Calculated properties

DFT-r2SCAN gives GaAl2N3 [#9] a square root of the per-axis mean-square displacement (MSD) of Ga at 0 K of 0.035 angstrom, a square root of the per-axis mean-square displacement (MSD) of Al at 0 K of 0.041 angstrom and a square root of the per-axis mean-square displacement (MSD) of N at 0 K of 0.048 angstrom.
v2-sregTM predicts that ScAg3As2O8 [#12] (+0.8% equibiaxial strain in (100)) (remark: doubtful) has a harmonic mean of the directional hole effective masses of 3.736 mₑ.
SevenNet-0 (machine-learned potential) predicts that CaLi [#221] (remark: without LO-TO splitting) has a highest phonon wavenumber at q = 0 (without LO–TO splitting) of 183 1/cm.
DFT-HSE06 gives NdSmO2Cl2 [#99] (remark: 4f levels left out) a calculated band gap of 6.12 eV.
HSE06 with spin-orbit coupling predicts that ZnSn3Sb2 [Pmma] has a SOC-included electronic gap at the HSE06 level of 0.00 eV and an E_inv (HSE06, negative for inverted bands) of -0.35 eV.
DFT-r2SCAN predicts that Sc4RuIn3 [#123] has a bulk modulus B_0 of 84 GPa.
HSE06 with spin–orbit coupling gives electrons in Mg6Sn2Si [#71] a max. power factor/τ (Seebeck magnitude ≥ 100 μV/K, T = 300 K) of 27 ×10¹⁰ W/(m K² s).
In experiments on bulk MoRh2 (ε, hexagonal, P63/mmc), the band gap is 0 eV (a metal, no gap). DFT-HSE06 gives the (001) facet of MoRh2 [#62] (film thickness 8.2 Å) a calculated band gap of 0.00 eV.
r2SCAN+U predicts that Sc2AlMoO6 [#146] (600 K) has a lattice thermal conductivity (κ_l) along [100] of 5.9 W/m·K, a LTC along the b-axis of 5.9 W/m·K and a lattice thermal conductivity along the c axis of 5.9 W/m·K.
DFT-r2SCAN gives SrGa2Si2O8 [P21/c] an rms displacement u_rms of Si along [100] at T = 298 K of 0.075 angstrom, an rms displacement u_rms of Si along [010] at T = 298 K of 0.073 angstrom, a u_rms,∥c(Si, 298 K) of 0.078 angstrom, an rms displacement u_rms of O along [100] at T = 298 K of 0.098 angstrom, an rms displacement u_rms of O along [010] at T = 298 K of 0.098 angstrom and a u_rms,∥c(O, 298 K) of 0.103 angstrom.
DFT-r2SCAN predicts that MgAgP [F-43m] has an electron Fröhlich parameter α_e of 0.178, a binding energy of the electron polaron of 6.3 meV, an e⁻ polaron eff. mass of 0.067 mₑ, an α_h of 0.465, a binding energy of the hole polaron of 16 meV and a polaron-renormalised hole mass of 0.48 mₑ.
As measured, Pd3P2S8 (P-3m1) has a band gap of 2.12 eV. DFT-HSE06 gives palladium thiophosphate (Pd3P2S8) [#164] a calculated band gap of 2.60 eV.
DFT-r2SCAN gives Sr10MgRu4O20 [#87] (600 K) a median phonon mean free path for heat conduction of 15 nm, a median v_g of heat-carrying phonons of 3.4 km s⁻¹ and a κ-weighted median phonon relaxation time of 4.4 ps.
r2SCAN with HSE06 band edges predicts that a La-on-Ba substitution (La_Ba) in BaSbO(BO3) [#62] has a PL FWHM (300 K, hole capture, initial charge -1) of 0.59 eV.
r2SCAN with spin–orbit coupling gives BeGeAsP [#24] (remark: The undoped crystal's own electrons and holes change the coefficient by 10 μV/K or more up to 10¹⁸ per cm³ at 900 K, and the second set's often at heavier doping and lower temperature too. Those values hang on the gap, and on giving electrons and holes the same relaxation time. r2SCAN usually makes a gap too narrow. HSE06 gives these bands a gap of 1.32 eV) an undoped thermopower S at 600 K with relaxation time inversely proportional to the DOS of 46 μV/K and an undoped thermopower S at 900 K with relaxation time inversely proportional to the DOS of 11 μV/K.
DFT-r2SCAN predicts that Sn2OF5 [#12] has a second-order elastic constant C46 of 2.2 GPa.
DFT-r2SCAN gives the (112) facet of ZrPd2Al5 [#139] an E_surf of 1.74 J/m^2.
DFT-r2SCAN predicts that the 99Ru Mössbauer spectrum of ZrTaRu2Si2 [#6] has a ⟨δ⟩ relative to Ru metal of -0.20 mm/s.
DFT-r2SCAN predicts that ScCu2Ga4 [#166] has a mass density of 6.795 g/cm³, an average nearest-neighbor distance ⟨d_NN⟩ of 2.518 angstrom, an a of 4.160 angstrom, a unit-cell parameter c of 22.06 angstrom and an average nearest-neighbor distance at the 11-coordinate Cu site of 2.749 angstrom.
r2SCAN+U shifted to the HSE06 gap predicts that KCe2Cl6 [#15] has a n_c(589 nm) of 0.98, an index of refraction at 589 nm for light polarized almost perpendicular to the ac-plane of 1.58 and a RI (589 nm, ⊥ bc plane) of 1.69.
DFT-r2SCAN predicts that the (01-11) surface of Ba2MgH6 [P-3m1] (ending in 2 H over H) has an occupied surface-state level above the bulk VBM of 0.15 eV and a mean tensile surface stress (τ_11 + τ_22)/2 of 0.2 N/m.
PET-OMat-S (machine-learned potential) predicts that Cu3AsSe4 [#215] (pressure: 0.5 GPa) has a wavenumber of the lowest-lying optical phonon at the Brillouin zone centre (negative if imaginary) of 51.50 1/cm.
DFT (LDA) predicts that Si2CGe [P-4m2] (remark: doubtful: it includes the strain energy of another functional's geometry) has an enthalpy of formation of 0.26 eV/atom.
DFT-r2SCAN gives NpIn3 [Pm-3m] a per-atom electron population of the occupied Np(6d) states of 2.8, an occupied Np 6d band center relative to the Fermi level of -2.45 eV, a per-atom electron population of the occupied Np(5f) states of 4.0, an occupied Np 5f band center relative to the Fermi level of -1.29 eV, a per-atom electron population of the occupied In(5s) states of 1.1 and an occupied In 5s band center relative to the Fermi level of -5.45 eV.
r2SCAN with spin–orbit coupling predicts that CoGa3 [#63] has an orbital moment per Co atom (M ∥ c) of 0.024 μ_B.
HISS predicts that the (110) surface of Y5Ru4Ni [P4/mmm] (9.5 Å film) has a calculated band gap of 0.00 eV.
PET-OMAD-S (machine-learned potential) gives CuZn2Si [#25] a V/N of 13.4 Å³ per atom.
r2SCAN+rVV10 with HSE06 band edges predicts that an InP(110)/Ba2MgWO6(110) heterostructure has a valence-band offset (InP minus Ba2MgWO6) of 2.59 eV and a conduction-band offset (InP minus Ba2MgWO6) of -0.319 eV.
DFT-HSE06 gives Rb2NaHgF6 [I4/m] a calculated band gap of 1.40 eV.
r2SCAN+rVV10 with independent particles and HSE06's gap, where absorption reaches 1 per μm gives AgMgInTe3 [Cm] an absorption onset (α = 1 μm⁻¹) of 1.47 eV.
DFT-HSE06 gives Ba3Sn2PbO9 [#164] a mass density of 7.642 g/cm³, an average nearest-neighbor distance ⟨d_NN⟩ of 2.239 angstrom, an a of 5.895 angstrom, a unit-cell parameter c of 7.225 angstrom and a Sn–neighbour distance averaged over the 6 closest atoms of 2.058 angstrom.
DFT-r2SCAN gives a S-on-Sb substitution (S_Sb) in LiMnSb [#129] (sublattice concentration 1/8) an a of 4.456 angstrom, a unit-cell parameter c of 6.540 angstrom, a mean dopant–neighbour distance over the 8 closest atoms of 2.683 angstrom and a change in average atomic volume of -3.985 %.